{"formula": "Sc11Os4", "sg": "Fm-3m", "xc": "r²SCAN", "bulk modulus [GPa]": 107}
{"formula": "NiSi₃P₂ (11-1) surface", "sg": "No. 1", "case": "terminated by 2 Si over Si", "xc": "r²SCAN", "work function [eV]": 5.14}
{"formula": "CoRu₇", "sg": "No. 225", "xc": "TM", "volume [Å³/atom]": 13.2}
{"formula": "GaAl₂BN₄", "sg": "No. 131", "xc": "r²SCAN", "formation energy [eV/atom]": -1.10}
{"formula": "Ir₃Si₅", "sg": "No. 14", "case": "neutral silicon-site vacancy, lattice site 4e, (x, y, z) = (0.35, 0.56, 0.51), at the Si-rich chemical potential", "xc": "r²SCAN", "unrelaxed formation energy [eV]": 3.13, "change of net moment [μB]": 0.0}
{"formula": "C₁₄H₉IN₄O₂", "sg": "No. 4", "xc": "r2SCAN+rVV10 shifted to the HSE06 gap", "calculated onset above band gap [eV]": 0.15, "onset of direct absorption at 10 per μm [eV]": 4.11, "direct absorption at 589 nm [per μm]": 0.00, "efficiency of an ideal solar cell 0.5 μm thick by direct absorption [%]": 6.7}
{"formula": "FrVS₂", "sg": "No. 15", "xc": "r2SCAN+rVV10 shifted to the HSE06 gap", "refractive index at 589 nm (along b)": 2.17, "refractive index at 589 nm (perpendicular to the bc plane)": 2.19, "refractive index at 589 nm (along c)": 2.87}
{"formula": "RhPt₉Ga₂", "sg": "No. 123", "xc": "r²SCAN", "calculated band gap with spin-orbit coupling [eV]": 0.00}
{"formula": "YSeI", "sg": "Pmmn", "xc": "r2SCAN+rVV10 shifted to the HSE06 gap", "refractive index at 589 nm (along a)": 2.44, "refractive index at 589 nm (along b)": 2.45, "refractive index at 589 nm (along c)": 2.32}
{"formula": "CuFeRhO4", "sg": "C2221", "xc": "r2SCAN+U", "electron mass (along a) [m_e]": 2.1, "electron mass (along c) [m_e]": 4.6, "electron mass (along b) [m_e]": 17}
{"formula": "orthorhombic CsPbBr₃", "xc": "HSE06", "calculated smallest direct gap [eV]": 3.868}
{"formula": "GdCrB₄", "sg": "No. 55", "xc": "r²SCAN", "bulk modulus [GPa]": 199}
{"formula": "HfTe", "sg": "No. 62", "xc": "r²SCAN", "nearest neighbours (Hf–Te) [Å]": 2.88}
{"formula": "Ca₂Au₄Al₅", "sg": "No. 69", "xc": "r²SCAN", "interband ε2 (3 eV)": 10, "interband ε2 (5 eV)": 4.8}
{"formula": "MnNpSe3", "sg": "Cmcm", "xc": "r²SCAN", "magnetisation [T]": 0.81}
{"formula": "Zr2Pt2SnSi", "sg": "R3m", "xc": "r²SCAN", "hole mass (harmonic mean over directions) [m_e]": 0.446}
{"formula": "RbBiVI6", "sg": "P312", "xc": "HSE06", "sizes of the largest moments within atomic spheres (V) [μB]": 2.70}
{"formula": "Bi3P", "sg": "R3m", "xc": "r2SCAN+rVV10", "states at the Fermi level [per eV per atom]": 0.094}
{"formula": "full-Heusler Ba₂AuSb (110) surface", "case": "8.6 Å slab", "xc": "PBEsol", "surface electron affinity [eV]": 2.79}
{"formula": "Mg2Al5In", "sg": "C222", "xc": "HSE12", "calculated band gap [eV]": 0.00}
{"formula": "La₂AgAlTe₅", "sg": "No. 36", "xc": "r2SCAN+rVV10", "rms displacement at 298 K (Ag, a) [Å]": 0.164, "rms displacement at 298 K (Ag, b) [Å]": 0.197, "rms displacement at 298 K (Ag, c) [Å]": 0.252, "rms displacement at 298 K (La, a) [Å]": 0.091, "rms displacement at 298 K (La, b) [Å]": 0.121, "rms displacement at 298 K (La, c) [Å]": 0.108}
{"formula": "ThFe₄Al₈", "sg": "No. 139", "experiment": "ordered moment = 1 μB (powder, for Fe, 1.5 K, neutron diffraction)", "xc": "r²SCAN", "largest spin moment within a sphere [μB]": 2.13, "mean spin splitting in the top 1 eV of filled states [eV]": 0.077, "mean spin splitting in the bottom 1 eV of empty states [eV]": 0.12, "largest spin polarisation of a current [%]": 17, "best other order less best altermagnet [meV per magnetic atom]": 2.8}
{"formula": "Y₂MgCo₂", "sg": "No. 71", "xc": "r²SCAN", "shear modulus [GPa]": 29.4, "Poisson ratio": 0.30, "density [g/cm³]": 5.26, "hydrostatic bulk modulus [GPa]": 63.5, "universal anisotropy index": 0.37}
{"formula": "PtSiP", "sg": "No. 61", "xc": "r2SCAN shifted to the HSE06 gap", "calculated onset above band gap [eV]": 0.56, "onset of direct absorption at 10 per μm [eV]": 1.48, "direct absorption at 589 nm [per μm]": 34, "efficiency of an ideal solar cell 0.5 μm thick by direct absorption [%]": 12.9}